## Hf2ZrNiPd3As4 (space group Pm)
DFT (r2SCAN) results
formation energy relative to the convex hull: 15 meV per atom
cohesive energy Ec: 5.11 eV/atom
DOS at the Fermi level: 0.12 per eV per atom
bare electronic specific heat coefficient γ: 3.1 mJ/(mol K²)
density: 9.70 g cm⁻³
E_form (SOC): -0.851 eV/atom

## YPdGa (space group Pnma)
DFT (r2SCAN) results
heat capacity at constant volume (50 K): 29.7 J/(mol K)
heat capacity at constant volume (100 K): 55.8 J/(mol K)
heat capacity at constant volume (200 K): 69.3 J/(mol K)
heat capacity at constant volume (298 K): 72.3 J/(mol K)
heat capacity at constant volume (600 K): 74.1 J/(mol K)
heat capacity at constant volume (1000 K): 74.7 J/(mol K)

## Ge4Pt3Sr2Zn (space group P-4m2, #115)
DFT (r2SCAN) results
formation energy relative to the convex hull: 11 meV per atom
cohesive energy Ec: 4.52 eV/atom
DOS at the Fermi level: 0.39 per eV per atom
bare electronic specific heat coefficient γ: 9.1 mJ/(mol K²)
density: 9.39 g cm⁻³
E_form (SOC): -0.741 eV/atom

## GeSi7 (space group Amm2, #38)
PET-OMAD-S (machine-learned potential) results
lowest zone-center optical phonon frequency (negative if imaginary): 80.54 1/cm
linear CTE α_avg (300 K): 2.250 ×10⁻⁶ K⁻¹
Grüneisen coefficient at a temperature of 300 K: 0.344
constant-pressure heat capacity (Cp) at 300 K: 163.92 J/(mol K)
S at 298.15 K: 173.52 J/(mol K)

## AgBi2Pd8 (space group Immm, #71)
DFT (r2SCAN) results
formation energy relative to the convex hull: 22 meV per atom
cohesive energy Ec: 3.84 eV/atom
DOS at the Fermi level: 0.41 per eV per atom
bare electronic specific heat coefficient γ: 10.7 mJ/(mol K²)
density: 11.91 g cm⁻³
E_form (SOC): -0.141 eV/atom

## S0.5Sb0.31Se0.12Ge0.07 glass
r2SCAN+rVV10 results
remark: a learned potential made the glass
lattice vibrational entropy at 300 K: 4.46 k_B per atom
E_ZPE: 32.6 meV per atom

## CuPt-ordered As2GaIn
r2SCAN+rVV10 results
heat capacity at constant volume (50 K): 32.4 J/(mol K)
heat capacity at constant volume (100 K): 63.6 J/(mol K)
heat capacity at constant volume (200 K): 87.6 J/(mol K)
heat capacity at constant volume (298 K): 94.0 J/(mol K)
heat capacity at constant volume (600 K): 98.4 J/(mol K)
heat capacity at constant volume (1000 K): 99.2 J/(mol K)

## CrFe2Nb2Ru (space group C2/m, #12)
PBEsol+DMFT results
Sommerfeld coefficient: 22.794 mJ/(mol K²)

## Pt2Zn3Zr2 (space group C2/m, #12)
DFT (r2SCAN) results
formation energy relative to the convex hull: 16 meV per atom
cohesive energy Ec: 4.66 eV/atom
DOS at the Fermi level: 0.46 per eV per atom
bare electronic specific heat coefficient γ: 7.63 mJ/(mol K²)
density: 10.79 g cm⁻³
E_form (SOC): -0.774 eV/atom

## AuBa2PtZn (space group P2_1/m, #11)
DFT (r2SCAN) results
formation energy relative to the convex hull: 70 meV per atom
cohesive energy Ec: 3.62 eV/atom
DOS at the Fermi level: 0.63 per eV per atom
bare electronic specific heat coefficient γ: 7.45 mJ/(mol K²)
density: 8.23 g cm⁻³
E_form (SOC): -0.668 eV/atom

## AuLaSc (space group P4/nmm, #129)
DFT (r2SCAN) results
formation energy relative to the convex hull: 0.0 meV per atom
cohesive energy Ec: 4.48 eV/atom
DOS at the Fermi level: 0.88 per eV per atom
bare electronic specific heat coefficient γ: 6.18 mJ/(mol K²)
density: 7.95 g cm⁻³
E_form (SOC): -0.730 eV/atom

## L11 PdPt
PBEsol+DMFT results
Sommerfeld coefficient: 8.352 mJ/(mol K²)

## Ag2Al3NiSc2Zr (space group Amm2, #38)
DFT (r2SCAN) results
formation energy relative to the convex hull: 55 meV per atom
cohesive energy Ec: 4.35 eV/atom
DOS at the Fermi level: 0.58 per eV per atom
bare electronic specific heat coefficient γ: 12.24 mJ/(mol K²)
density: 5.57 g cm⁻³

## 1T-SiTe2 (space group P-3m1, #164)
r2SCAN+rVV10 results
heat capacity at constant volume (50 K): 30.0 J/(mol K)
heat capacity at constant volume (100 K): 52.2 J/(mol K)
heat capacity at constant volume (200 K): 66.9 J/(mol K)
heat capacity at constant volume (298 K): 71.1 J/(mol K)
heat capacity at constant volume (600 K): 73.8 J/(mol K)
heat capacity at constant volume (1000 K): 74.4 J/(mol K)

## Ag2Ba8InPt (space group P2/m, #10)
DFT (r2SCAN) results
formation energy relative to the convex hull: 93 meV per atom
cohesive energy Ec: 2.82 eV/atom
DOS at the Fermi level: 0.95 per eV per atom
bare electronic specific heat coefficient γ: 26.9 mJ/(mol K²)
density: 4.34 g cm⁻³
E_form (SOC): -0.295 eV/atom

## Ni2Sc3Y (space group C2/m, #12)
DFT (r2SCAN) results
formation energy relative to the convex hull: 100 meV per atom
cohesive energy Ec: 4.48 eV/atom
DOS at the Fermi level: 0.72 per eV per atom
bare electronic specific heat coefficient γ: 10.20 mJ/(mol K²)
density: 4.74 g cm⁻³

## Ni3Sb5Te (space group P2/m, #10)
DFT (r2SCAN) results
formation energy relative to the convex hull: 7 meV per atom
cohesive energy Ec: 3.42 eV/atom
DOS at the Fermi level: 0.40 per eV per atom
bare electronic specific heat coefficient γ: 8.55 mJ/(mol K²)
density: 7.86 g cm⁻³
E_form (SOC): -0.196 eV/atom

## Al2LaPtRh (space group P4/nmm, #129)
PBEsol+DMFT results
Sommerfeld coefficient: 8.110 mJ/(mol K²)

## H4SrTi (space group R-3m, #166), at 4 gigapascals
PBEsol+DMFT results
Sommerfeld coefficient: 7.206 mJ/(mol K²)

## SrAl2S4 (space group Fddd)
DFT (r2SCAN) results
heat capacity at constant volume (50 K): 35.0 J/(mol K)
heat capacity at constant volume (100 K): 81.2 J/(mol K)
heat capacity at constant volume (200 K): 130.2 J/(mol K)
heat capacity at constant volume (298 K): 150.5 J/(mol K)
heat capacity at constant volume (600 K): 168.0 J/(mol K)
heat capacity at constant volume (1000 K): 172.2 J/(mol K)

## LaPPd (space group P6_3/mmc, #194)
r2SCAN, quasi-harmonic to first order, at constant pressure, with the electrons' part, if any results
r2SCAN isobaric heat capacity at 300 K: 72.6 J/(mol K)

## Au2H6N2Sr (space group C2/m, #12)
r2SCAN+rVV10 results
formation energy relative to the convex hull: 85 meV per atom
cohesive energy Ec: 3.40 eV/atom
DOS at the Fermi level: 0.008 per eV per atom
bare electronic specific heat coefficient γ: 0.21 mJ/(mol K²)
density: 5.95 g cm⁻³
E_form (SOC): -0.372 eV/atom

## CrNb2Sb5Ti8 (space group I422, #97)
DFT (r2SCAN) results
formation energy relative to the convex hull: 49 meV per atom
cohesive energy Ec: 4.61 eV/atom
DOS at the Fermi level: 0.81 per eV per atom
bare electronic specific heat coefficient γ: 30.4 mJ/(mol K²)
density: 6.96 g cm⁻³
E_form (SOC): -0.449 eV/atom

## CaPd2Zn (space group R-3m, #166)
DFT (r2SCAN) results
formation energy relative to the convex hull: 80 meV per atom
cohesive energy Ec: 3.56 eV/atom
DOS at the Fermi level: 0.35 per eV per atom
bare electronic specific heat coefficient γ: 3.28 mJ/(mol K²)
density: 6.75 g cm⁻³

## Ga2Ru (space group Fddd, #70)
PET-OMAD-S (machine-learned potential) results
lowest zone-center optical phonon frequency (negative if imaginary): 73.08 1/cm
linear CTE α_avg (300 K): 11.52 ×10⁻⁶ K⁻¹
Grüneisen coefficient at a temperature of 300 K: 1.996
constant-pressure heat capacity (Cp) at 300 K: 71.70 J/(mol K)
S at 298.15 K: 93.84 J/(mol K)
measured: heat capacity = 72.15 J/(mol K) (polycrystal, 300 K, laser flash)

## CoRh5 (space group P-3m1, #164)
PBEsol+DMFT results
Sommerfeld coefficient: 35.916 mJ/(mol K²)

## MnFeAl2 (space group P4/mmm)
DFT (r2SCAN) results
formation energy relative to the convex hull: 0.0 meV per atom
cohesive energy Ec: 4.07 eV/atom
DOS at the Fermi level: 0.46 per eV per atom
bare electronic specific heat coefficient γ: 4.32 mJ/(mol K²)
density: 5.12 g cm⁻³

## CsCl-type ReTi
r2SCAN, harmonic results
upper-to-lower edge frequency ratio of the lowest phonon band gap (r2SCAN, 1 if no gap): 1.13
DFT-r2SCAN zero point energy: 37.1 meV per atom
entropy of lattice vibrations at 298 K at the r2SCAN level: 58.8 J/(mol K)

## HfIrPdTi (space group F-43m, #216)
DFT (r2SCAN) results
formation energy relative to the convex hull: 120 meV per atom
cohesive energy Ec: 6.33 eV/atom
DOS at the Fermi level: 0.88 per eV per atom
bare electronic specific heat coefficient γ: 8.32 mJ/(mol K²)
density: 13.18 g cm⁻³
E_form (SOC): -0.764 eV/atom

## IrAsTe (space group Pmn21)
DFT (PBEsol) results
lowest zone-center optical phonon frequency (negative if imaginary): 95.42 1/cm
linear CTE α_avg (300 K): 6.111 ×10⁻⁶ K⁻¹
Grüneisen coefficient at a temperature of 300 K: 1.420
constant-pressure heat capacity (Cp) at 300 K: 70.74 J/(mol K)
S at 298.15 K: 94.80 J/(mol K)

## Pd2SSe (space group P-4m2)
DFT (PBEsol) results
lowest zone-center optical phonon frequency (negative if imaginary): 98.52 1/cm
linear CTE α_avg (300 K): 3.236 ×10⁻⁶ K⁻¹
Grüneisen coefficient at a temperature of 300 K: 0.472
constant-pressure heat capacity (Cp) at 300 K: 91.64 J/(mol K)
S at 298.15 K: 129.04 J/(mol K)

## Ga2InPt3 (space group P2_1/m, #11)
DFT (r2SCAN) results
formation energy relative to the convex hull: 58 meV per atom
cohesive energy Ec: 4.82 eV/atom
DOS at the Fermi level: 0.24 per eV per atom
bare electronic specific heat coefficient γ: 3.36 mJ/(mol K²)
density: 13.36 g cm⁻³
E_form (SOC): -0.597 eV/atom